Calculated properties

At the the RPA on formation and cohesion (on r2SCAN's orbitals) level, D022 Pt3V [I4/mmm, tetragonal] shows a formation energy by the RPA of -0.501 eV per atom. In the lab, it shows a formation enthalpy of -110 kJ/mol (direct synthesis calorimetry at 1473 K).
At the the RPA on formation and cohesion (on r2SCAN's orbitals) level, SrAl2O4 (strontium monoaluminate) [P21, monoclinic] shows a formation energy by the RPA of -3.39 eV per atom and a cohesive energy by the RPA of 5.93 eV per atom. Experiment gives it a formation enthalpy of -2338.9 kJ/mol, or -3.463 eV/atom (α, 298 K).
At the the RPA on formation and cohesion (on r2SCAN's orbitals) level, Al9Co3Y2 [Cmcm, orthorhombic] (remark: from ferromagnetic hcp Co) shows a formation energy by the RPA of -0.58 eV per atom.
At the the RPA on formation and cohesion (on r2SCAN's orbitals) level, NiLa2 [Pnma, orthorhombic] shows a formation energy by the RPA of -0.12 eV per atom.
At the the RPA on formation and cohesion (on r2SCAN's orbitals) level, MnSrO2 [P2/c, monoclinic] (remark: from α-Mn) shows a formation energy by the RPA of -2.403 eV per atom.
According to the RPA on formation and cohesion (on r2SCAN's orbitals), rock-salt indium monoarsenide (remark: from fcc In and grey As) has a formation energy by the RPA of -0.10 eV per atom. Experimentally, InAs (F-43m) has a formation enthalpy of -58.6 kJ/mol (298 K).
According to the RPA on formation and cohesion (on r2SCAN's orbitals), sulvanite-type copper vanadium telluride [P-43m, cubic] has a formation energy by the RPA of -0.306 eV per atom.